DFT results

crystal; space group; method; result; experiment
Cu3Mo2O9; P-1, no. 2; r2SCAN meta-GGA; "theoretical least direct gap 1.26 eV; theoretical band gap with spin-orbit coupling 1.25 eV"; -
In2AlAs3; I-4m2, no. 119; r2SCAN+rVV10; theoretical least direct gap 0.83 eV; -
Zn2(SeO3)F2; Pnma, no. 62; HSE06 hybrid DFT; "theoretical least direct gap 6.12 eV; density 5.00 g/cm³; energy above competing phases -14 meV/atom"; -
BC8N; Cc, no. 9; HSE06 hybrid DFT; theoretical least direct gap 0.53 eV; -
MgCr2Sb2(PO4)4; P-1, no. 2; r2SCAN+U; "theoretical least direct gap 2.35 eV; theoretical band gap with spin-orbit coupling 2.27 eV"; -
wurtzite-stannite Ag2ZnGeS4; -; HSE06 hybrid DFT; "theoretical least direct gap 1.90 eV; theoretical band gap with spin-orbit coupling 1.90 eV"; "Ag2ZnGeS4 (phase not stated): band gap 2.5 eV (powder); Ag2ZnGeS4 (tetragonal, I-42m): band gap 2.5 eV"
M'-yttrium orthotantalate; -; HSE06 hybrid DFT; theoretical least direct gap 6.11 eV; YTaO4 (C2/c): band gap 5.0 eV (transmittance)
Sr2InGaTe5; Cmc21; HSE06 hybrid DFT; "theoretical least direct gap 1.22 eV; theoretical band gap with spin-orbit coupling 0.87 eV; theoretical least direct gap with spin-orbit coupling 1.05 eV"; -
CsK2IrO2; Pnnm; HSE06 hybrid DFT; theoretical least direct gap 2.58 eV; -
MgGeS3; C2/m, no. 12; HSE06 hybrid DFT; "theoretical least direct gap 2.78 eV; theoretical band gap with spin-orbit coupling 2.73 eV"; -
PtRuO4; Cmmm, no. 65; HSE06 hybrid DFT; theoretical least direct gap 1.76 eV; -
PdP3O9; Cc, no. 9; HSE06 hybrid DFT; theoretical least direct gap 2.42 eV; -